In experiments on TlS (I4/mcm), the band gap is 0.94 eV (thermal gap from electrical transport).
Q: What does hybrid DFT (HSE06) give for tetragonal thallium monosulfide (No. 140)?
A: The computed E_gap is 1.1 eV.

Q: What does derived from HSE06 and from r²SCAN's bands with HSE06's correction to the gap (with spin-orbit coupling) give for MgGa₂Te₄ (No. 82) (temperature: 300, carriers: electrons, doping: 19)?
A: The computed fundamental gap including spin–orbit effects is 1.91 eV.

Task: estimate the DFT (r2SCAN) result for AgSnF₆ (No. 2).
Answer: magnetic moment 0.0 μ_B/atom

Task: estimate the SevenNet-l3i5 (machine-learned potential) result for CuPt (No. 123).
Answer: atomic volume 14 Å3/atom

Q: What does DFT (r2SCAN) give for Cs3Au3As2 (R-3m)?
A: The atomic volume is 34 Å3/atom.

Task: estimate the DFT (r2SCAN) result for In₂SbTe (No. 123).
Answer: D_calc 6.85 g/cm³, formation energy with respect to competing phases 114 meV atom⁻¹, cohesive energy 2.65 eV/atom and electronic DOS g(EF) 0.32 per eV per atom

Task: estimate the PET-OMAD-S (machine-learned potential) result for YScGaN₃ (No. 156).
Answer: polycrystalline shear modulus in the Voigt-Reuss-Hill approximation 71.77 GPa, E_VRH 190.8 GPa, elastic stiffness c11 333.0 GPa, elastic stiffness c12 138.7 GPa, elastic stiffness c13 92.96 GPa and elastic stiffness c33 364.9 GPa

Q: What does DFT (LDA) give for Ba2FeNbO6 (P4/mmm) (remark: not the ground state)?
A: The magnetic moment is 0.4 μ_B/atom.

Experiment gives SnS2 (P-3m1) an electron mobility of 18 cm²/(V s) (Hall mobility, n-type).
Task: estimate the PBEsol on HSE06 bands + SOC result for 2H-tin(IV) sulfide (No. 164) (-0.75% (0001) biaxial strain) (remark: doubtful: the cell may not be fully relaxed).
Answer: mean mobility of electrons over crystal directions at 300 K 70.58 cm² V⁻¹ s⁻¹, μn (∥ strain plane, avg., 300 K) 76.68 cm² V⁻¹ s⁻¹, mobility of electrons along the normal to the strained plane at T = 300 K 58.39 cm² V⁻¹ s⁻¹, isotropically averaged hole mobility (T = 300 K) 13.62 cm² V⁻¹ s⁻¹, 300 K average hole mobility in the plane of the applied strain 6.340 cm² V⁻¹ s⁻¹ and hole mobility perpendicular to the strained plane at 300 K 28.18 cm² V⁻¹ s⁻¹

Q: What does DFT (r2SCAN) give for Os4B4H (P-3m1)?
A: The D_calc is 15.73 g/cm³, the formation energy with respect to competing phases is 160 meV atom⁻¹, the cohesive energy is 6.69 eV/atom and the electronic DOS g(EF) is 0.33 per eV per atom.

Q: What does PBE with spin-orbit coupling, by independent particles and with the shift to HSE06's gap, at long wavelengths give for PMN (Pb₃MgNb₂O₉) (No. 164) (gap: HSE06, wavelength: 589, thickness: 500)?
A: The zero-frequency IPA refractive index n(0) including spin–orbit interaction is 2.58 and the zero-frequency IPA birefringence including spin–orbit interaction is 0.056.

Q: What does DFT (r2SCAN) give for HgIn (No. 166)?
A: The magnetic moment is 0.0 μ_B/atom.